[PET-OMat, anharmonic (SCPH), at 300 K, on a structure that the potential relaxed and DFT didn't] Ca3SiO (P63/mmc, hexagonal), temperature: 300: volume at 300 K by SCPH in a learned potential = 21.60 Å³ per atom; vs observed: Ca3SiO (Pnma): volume 20.98 Å³/atom (diffraction)
[HSE06 hybrid DFT] Li2BaHfSi2O8 (P-3, trigonal): theoretical band gap = 6.70 eV
[r2SCAN meta-GGA] BaAl2F8 (C2/m, monoclinic): net magnetic moment = 0.00 μB/atom
[DFT (PBEsol)] VSn2 (Fddd): net magnetic moment = 0.00 μB/atom
[TPSS] 2H-GeC: theoretical smallest direct gap = 2.987 eV
[HSE06 hybrid DFT] GaAlP2 (P-4m2, tetragonal): static dielectric constant = 10.2
[HSE03] ZrWSn2Se4S4 (C2/m, monoclinic), superlattice, 1/1 stacking: theoretical band gap = 0.00 eV
[r2SCAN+D4] Bi2Ge2Te3Se2 (P-3m1, trigonal): volume = 29.0 Å³/atom